Computed values

Na₂PbCdCl₆ [R3, no. 146]
functional: PBEsol+D3
average electron effective mass: 0.87 m0

Na₂HfReO₆ [I4/m, no. 87]
functional: DFT-HSE06
calculated energy band gap: 0.00 eV

germanium disulfide (GeS₂) [Pa3̄, no. 205]
functional: DFT (LDA)
remark: doubtful: it includes the strain energy of another functional's geometry
relative energy vs. the P3121 polymorph: 199.5 meV/atom

C₄H₈BF₄LiO [P2₁/c, no. 14]
functional: r2SCAN+rVV10
m*_h,b: 13 m0
hole effective mass along the c axis: 17 m0

Fe3CuPtNi7 [Pmmm]
functional: DFT-r2SCAN
v_L (polycrystal): 5.742 km s⁻¹
polycrystalline shear wave velocity: 3.052 km s⁻¹
Debye temperature from elastic constants: 450.9 K

BiMnO3 [Pnma]
functional: r2SCAN+U
stiffness coefficient c11: 220 GPa
stiffness coefficient c12: 132 GPa
stiffness coefficient c13: 88.5 GPa
stiffness coefficient c22: 246 GPa
stiffness coefficient c23: 124 GPa
stiffness coefficient c33: 213 GPa

Pb₂(BO₃)F [P6₃/m, no. 176]
functional: DFT-r2SCAN
mean atomic volume: 16.1 Å^3/atom
experiment: volume = 15.75 Å³/atom (296 K, diffraction)

CuIr₂O₅ [P2/m, no. 10], non-spin-polarized
functional: DFT-r2SCAN
density ρ: 9.99 g/cm³
atomisation energy per atom: 4.89 eV/atom
total DOS at the Fermi energy: 0.514 per eV per atom

junction between AlAs and ZnSTe (Te fraction 0.25) on a (110) GaAs substrate
functional: HSE06 with spin–orbit coupling
ΔE_v (AlAs relative to ZnS₀.₇₅Te₀.₂₅): 0.322 eV
calculated E_g(AlAs): 1.97 eV
calculated E_g(ZnS₀.₇₅Te₀.₂₅): 2.09 eV

YNiAl₆ [P4/mmm, no. 123]
functional: DFT-r2SCAN
density of states at the Fermi energy: 0.18 per eV per atom

Cu₂HfSe₃ [C2/m, no. 12], temperature: 600, bands: hse06, carriers: holes, doping: 19
functional: strained cells' stresses (r2SCAN+rVV10)
longitudinal (P-wave) modulus fed into AMSET: 97 GPa

La₂MoSiO₈ [P2₁/c, no. 14]
functional: DFT-r2SCAN
formation enthalpy: -3.18 eV/atom

Nb₄GeB₂P [P6̄m2, no. 187]
functional: DFT-r2SCAN
L* value: 76
CIELAB a*: 3
CIELAB yellow-blue coordinate b*: 5
CIELAB chroma: 6

Ag3AuO2 [R-3m]
functional: DFT-r2SCAN
average electron effective mass: 1.10 m0

NaTl₃Br₄ [Cmmm, no. 65], under uniaxial strain of +2% in the [010] direction
functional: DFT (LDA)
calculated energy band gap: 1.91 eV

alpha-gadolinium pyrosilicate
functional: DFT-r2SCAN
net spin moment: 0.00 Bohr magnetons per atom